First-principles data

Calculations on silicon(IV) oxide (SiO<sub>2</sub>) (space group I4<sub>1</sub>/amd) with DFT-PBEsol (remark: without LO-TO splitting) yield a highest Γ-point phonon frequency of 923 cm-1. In experiments on SiO2 (rutile (stishovite), P42/mnm), the highest zone-centre phonon is 967 cm⁻¹ (Raman scattering).
Calculations on ilmenite-type MnNiO<sub>3</sub> ((0001)-plane biaxial strain: -1%) with DFT-PBEsol (remark: without LO-TO splitting) yield a highest Γ-point phonon frequency of 646 cm-1.
Calculations on CaTiVO<sub>5</sub> (space group C2/c) with r2SCAN+U (remark: without LO-TO splitting) yield a highest Γ-point phonon frequency of 867 cm-1.
With vdW-DF-C09, we obtain for CsAgO2 (space group Pmmm) (remark: doubtful: it relaxed to a cell whose proportions differ from the given one's by over 8%; without LO-TO splitting) a highest Γ-point phonon frequency of 538 cm-1.
Calculations on Ni<sub>6</sub>TaSb (space group Cmmm) (at the lattice parameters of Ni<sub>6</sub>BiSb) with DFT-HSE06 (remark: doubtful: it relaxed to a cell whose proportions differ from the given one's by over 8%; without LO-TO splitting) yield a highest Γ-point phonon frequency of 237 cm-1.
With DFT-r2SCAN, we obtain for Hf<sub>2</sub>Ge (space group I4/mcm) (+0.5% [110] uniaxial strain) (remark: without LO-TO splitting) a highest Γ-point phonon frequency of 250 cm-1.
With DFT-r2SCAN, we obtain for Cs<sub>2</sub>PtTeO<sub>6</sub> (space group P-3m1) (remark: without LO-TO splitting) a highest Γ-point phonon frequency of 698 cm-1.
Calculations on Eu<sub>4</sub>OBr<sub>6</sub> (space group P6<sub>3</sub>mc) with r2SCAN+rVV10 (remark: without LO-TO splitting) yield a highest Γ-point phonon frequency of 356 cm-1.
With MACE-MPA-0 (machine-learned potential), we obtain for Ga2Al2B3P7 (space group R3m) (remark: without LO-TO splitting) a highest Γ-point phonon frequency of 584 cm-1.
With r2SCAN+rVV10, we obtain for ZnN<sub>4</sub>H<sub>8</sub>Cl<sub>2</sub> (space group C2/m) (remark: without LO-TO splitting) a highest Γ-point phonon frequency of 3449 cm-1.
Calculations on Lu2Hf2O7 (space group C2/m) with DFT-r2SCAN (remark: without LO-TO splitting) yield a highest Γ-point phonon frequency of 880 cm-1.
With r2SCAN+rVV10, we obtain for Cd4Se3S (space group Pmn21) (remark: without LO-TO splitting) a highest Γ-point phonon frequency of 272 cm-1.
With r2SCAN+U, we obtain for BaSmFe<sub>2</sub>O<sub>5</sub> (space group P4/mmm) (remark: has imaginary modes; without LO-TO splitting) a highest Γ-point phonon frequency of 514 cm-1.
Calculations on CoRhAsO<sub>6</sub> (space group P-31c) with r2SCAN+U (remark: without LO-TO splitting) yield a highest Γ-point phonon frequency of 676 cm-1.
With DFT-PBEsol, we obtain for ScNb2Al (space group P4/mmm) (remark: without LO-TO splitting) a highest Γ-point phonon frequency of 343 cm-1.
Calculations on Mg3Zn2O5 (space group C2/m) with DFT-HSE06 (remark: without LO-TO splitting) yield a highest Γ-point phonon frequency of 578 cm-1.
Calculations on HfZrPd4 (space group F-43m) with MACE-MPA-0 (machine-learned potential) (remark: without LO-TO splitting) yield a highest Γ-point phonon frequency of 314 cm-1.
With DFT-PBEsol, we obtain for WRh<sub>3</sub> (space group I4/mmm) (remark: without LO-TO splitting) a highest Γ-point phonon frequency of 233 cm-1.
With DFT-r2SCAN, we obtain for CdZnS<sub>2</sub> (space group I-42d) (remark: without LO-TO splitting) a highest Γ-point phonon frequency of 316 cm-1.
Calculations on ThO2 (space group Fm-3m) (at 3 GPa) with DFT-PBEsol (remark: without LO-TO splitting) yield a highest Γ-point phonon frequency of 460 cm-1. Experiment gives ThO2 (Fm-3m) at ambient pressure a highest zone-centre phonon of 465.7 cm⁻¹ (Raman).
Calculations on Zn(NO<sub>3</sub>)<sub>2</sub>·2H<sub>2</sub>O (space group P2<sub>1</sub>/c) with r2SCAN+rVV10 (remark: without LO-TO splitting) yield a highest Γ-point phonon frequency of 3626 cm-1.
Calculations on HfSn<sub>2</sub>O<sub>6</sub> (space group P-31m) (+1.2% [0001] uniaxial strain) with LC-ωPBE (remark: without LO-TO splitting) yield a highest Γ-point phonon frequency of 756 cm-1.
With PET-OMat-S (machine-learned potential), we obtain for W<sub>2</sub>Ti<sub>3</sub>Hf<sub>2</sub>N<sub>7</sub> (space group R3m) (remark: without LO-TO splitting) a highest Γ-point phonon frequency of 560 cm-1.
Calculations on FeCo3Ga2 (space group P4/mmm) with DFT-r2SCAN (remark: without LO-TO splitting) yield a highest Γ-point phonon frequency of 302 cm-1.
With PET-OMat-S (machine-learned potential), we obtain for HfMoSiC<sub>3</sub> (space group P3m1) (remark: without LO-TO splitting) a highest Γ-point phonon frequency of 785 cm-1.
Calculations on HfSnSe<sub>4</sub> (space group P-3m1) ((0001) in-plane biaxial strain of +2%, no out-of-plane cell relaxation) with r2SCAN+D3(BJ) (remark: without LO-TO splitting) yield a highest Γ-point phonon frequency of 253 cm-1.
With MACE-MPA-0 (machine-learned potential), we obtain for In4AlSb4As (space group R3m) (remark: without LO-TO splitting) a highest Γ-point phonon frequency of 287 cm-1.
Calculations on ZnSc<sub>2</sub>InN (space group P4/mmm) with DFT-HSE06 (remark: without LO-TO splitting) yield a highest Γ-point phonon frequency of 366 cm-1.
Calculations on Mg5S4Te (space group I-4m2) (-2% biaxial strain in the (001) plane) with r2SCAN+D3(BJ)-ATM (remark: without LO-TO splitting) yield a highest Γ-point phonon frequency of 409 cm-1.
Calculations on Fe<sub>2</sub>PdNi<sub>5</sub> (space group Pbam) with EAM (force field) (remark: without LO-TO splitting) yield a highest Γ-point phonon frequency of 290 cm-1.
With r2SCAN+rVV10, we obtain for Cs2Mg(SCN)4·2H2O (space group C2/c) (remark: without LO-TO splitting) a highest Γ-point phonon frequency of 3738 cm-1.
With r2SCAN+rVV10, we obtain for Na<sub>2</sub>RuBr<sub>6</sub> (space group R-3) (remark: without LO-TO splitting) a highest Γ-point phonon frequency of 227 cm-1.